We ran HSE06 on monoclinic SrPtAl2 (P21/m, monoclinic) (on the lattice of SrFeAl2) and found that its density of states within about 0.4 eV of the Fermi level is 0.402 states/eV per atom.
When triclinic KMnHP3O10 (P-1, triclinic) is calculated with r2SCAN+U, the shear modulus is 26.2 GPa, the Young's modulus is 57.1 GPa, the Poisson ratio is 0.09, the density is 2.73 g/cm³, the hydrostatic bulk modulus is 17.1 GPa and the universal anisotropy index is 3.2.
We ran r²SCAN on tetragonal NaFe4Pt2 (P42/mnm, tetragonal) and found that its density is 9.60 g/cm³, its energy above competing phases is 175 meV/atom, its cohesive energy is 4.49 eV/atom and its states at Fermi level is 0.47 per eV per atom.
We ran r²SCAN on triclinic Sr2B5O9(OH)·H2O (P1, triclinic) (remark: signs depend on the cell's orientation) and found that its piezoelectric stress coefficient (e21) is -0.15 C/m², its piezoelectric stress coefficient (e22) is 0.18 C/m², its piezoelectric stress coefficient (e23) is 0.08 C/m², its piezoelectric stress coefficient (e24) is 0.07 C/m², its piezoelectric stress coefficient (e25) is 0.05 C/m² and its piezoelectric stress coefficient (e26) is 0.05 C/m².
We ran r²SCAN on hexagonal Cu3Cd2Zn (P63/mmc, hexagonal) and found that its mean linear thermal expansion at 300 K in the full quasi-harmonic approximation by r2SCAN is 21.3 10⁻⁶/K and its share of the positive part of the expansion at 300 K that modes with a negative Grüneisen parameter cancel, by r2SCAN is 0.00 %.
When monoclinic Ba2CaNpO6 (P21/c, monoclinic) is calculated with r2SCAN+U, the nearest neighbours (Np–O) is 2.07 Å, the nearest neighbours (Ca–O) is 2.32 Å and the nearest neighbours (Ba–O) is 2.70 Å.
When tetragonal Pd6AuBi (P4/mmm, tetragonal) is calculated with r²SCAN, the interband ε2 (0.5 eV) is 72, the interband ε2 (0.75 eV) is 68, the interband ε2 (1 eV) is 52, the interband ε2 (1.25 eV) is 39, the interband ε2 (1.5 eV) is 31 and the interband ε2 (2 eV) is 22.
We ran r²SCAN on rhombohedral Sc2Co3Ir(10-11) surface (R-3m, rhombohedral) (outermost layer Co, subsurface Sc and, on the other side, outermost layer Sc, subsurface Co2Ir) and found that its mean surface energy is 2.13 J/m² and its mean tensile surface stress averaged over directions is 3.2 N/m.
We ran r²SCAN on orthorhombic NbFeSi2 (Pbam, orthorhombic) and found that its largest spin moment within a sphere is 1.41 μB and its best other order less best altermagnet is -6.5 meV per magnetic atom.
When P63/mmc AuSn(10-10) on Ibam SiSe2(110) is calculated with r2SCAN+rVV10 with HSE06 band edges (remark: this method failed a lab check: a barrier's change between two metals on one substrate), the electron barrier is 0.510 eV and the hole barrier is 2.15 eV.
When monoclinic C12H22CaO14(201) surface (C2, monoclinic) (outermost layer H (out of HO), subsurface O, HO (out of H3O), H2C2, 2 H (out of H3O), HC2, O (out of HO) and O, from the bulk band edges) is calculated with r2SCAN+rVV10, the surface ionization energy is 7.6 eV.
When monoclinic Mn3WO8 (P2, monoclinic) is calculated with PBEsol (remark: not the ground state), the largest spin moment on one atom is 3.374 μB.
Experiment gives Ru2MnGe (Fm-3m) a = 5.985 Å (powder). When cubic Ru2MnGe (Fm-3m, cubic) is calculated with r2SCAN+D3, the lattice constant a is 5.947 Å.
When rhombohedral MgPt3S8 (R-3m, rhombohedral) is calculated with r2SCAN+D3(BJ), the density of states within about 0.4 eV of the Fermi level is 0.400 states/eV per atom.
When tetragonal Mg2Rh5SiP2 (P4/mbm, tetragonal) is calculated with r²SCAN, the states at the Fermi level is 0.30 per eV per atom.
We ran r²SCAN on orthorhombic SrCaZn10 (Pmmm, orthorhombic) (remark: metallic, and in good metals electrons carry most of the heat) and found that its bulk over shear modulus is 1.65, its longitudinal sound speed is 4.49 km/s, its transverse sound speed is 2.60 km/s, its mean sound speed is 2.89 km/s, its Debye temperature is 331 K and its minimum lattice thermal conductivity is 0.80 W/(m K).
We ran r2SCAN+U on trigonal FeInF6 (P-31c, trigonal) and found that its distance to the next valence band of its spin is 0.00 eV.
We ran r²SCAN on tetragonal ScCoPdIn (P4/nmm, tetragonal) (remark: the magnetic order is undecided) and found that its largest atomic moment is 1.51 μB, its magnetisation is 0.00 T, its size of the spin polarisation at Fermi level is 0.00 % and its lead of parallel spins over the best other order is -3 meV per magnetic atom.
When the (011) surface of Yb8Si11 (Imm2) (ending in YbSi over Si) is calculated with r²SCAN, the work function is 3.5 eV.
We ran r²SCAN on tetragonal La2Ni3AuSn4 (P-4m2, tetragonal) and found that its states at Fermi level with spin-orbit coupling is 0.49 per eV per atom.
We ran r²SCAN on Sc12Co6Si (Im-3) and found that its bulk modulus is 81 GPa.
When electrons in chalcopyrite-type LiPN2 is calculated with HSE06 with spin–orbit coupling, the highest power factor over relaxation time (300 K) is 2.8 ×10¹⁰ W/(m K² s), the highest power factor over relaxation time (600 K) is 7.9 ×10¹⁰ W/(m K² s) and the highest power factor over relaxation time (900 K) is 14 ×10¹⁰ W/(m K² s).
When monoclinic Ba4Y2Cu6NiO15 (Cm, monoclinic) is calculated with r2SCAN+U, the mean Bader charge (Ba) is 1.56 e, the mean Bader charge (Y) is 2.25 e, the mean Bader charge (Cu) is 1.10 e, the mean Bader charge (Ni) is 1.30 e and the mean Bader charge (O) is -1.24 e.
When orthorhombic TaMo (Cmmm, orthorhombic) is calculated with r²SCAN, the reflectance (450 nm) is 60 %, the reflectance (550 nm) is 59 %, the reflectance (633 nm) is 59 % and the reflectance (650 nm) is 60 %.
When a (110) film of YNiCu (about 9 Å thick (on the ordered crystal's own axes)) is calculated with mBEEF, the work function is 3.2 eV.
We ran r²SCAN on tetragonal NiRh2InC (P4/mmm, tetragonal) and found that its states at the Fermi level is 0.65 per eV per atom.
When rhombohedral Sc4CoNi2Rh (R-3m, rhombohedral) is calculated with r2SCAN with spin–orbit coupling, the orbital moments (spins along c, Co) is 0.046 μB, the orbital moments (spins along c, Ni) is 0.030 μB, the orbital moments (spins along a, Co) is 0.046 μB and the orbital moments (spins along a, Ni) is 0.030 μB.
We ran r²SCAN on tetragonal ScCoRuSi2 (I-4m2, tetragonal) and found that its interband ε2 (0.5 eV) is 25, its interband ε2 (0.75 eV) is 35, its interband ε2 (1 eV) is 15, its interband ε2 (1.25 eV) is 16, its interband ε2 (1.5 eV) is 20 and its interband ε2 (2 eV) is 16.
When Ti4Cr4Si7 (I4/mmm) is calculated with r²SCAN, the mean Bader basin volume (Ti) is 10.5 Å³, the mean Bader basin volume (Cr) is 10.9 Å³ and the mean Bader basin volume (Si) is 17.3 Å³.
When Li on Sr's site in BaSr3O4 (Cmmm) (site 4f at 0.25 0.25 0.5, in the growth that favours it most) is calculated with r2SCAN with HSE06 band edges, the formation energy with Fermi level in mid gap is 0.27 eV.
We ran r2SCAN+rVV10 on hexagonal ScTe (P-6m2, hexagonal) and found that its log moment slope with log volume is 0.68 and its hydrostatic bulk modulus is 66.9 GPa.
When Ru3Zr on amorphous HfSiO4 is calculated with r2SCAN with HSE06 band edges (remark: a learned potential made the glass; doubtful), the hole barrier is 4.486 eV.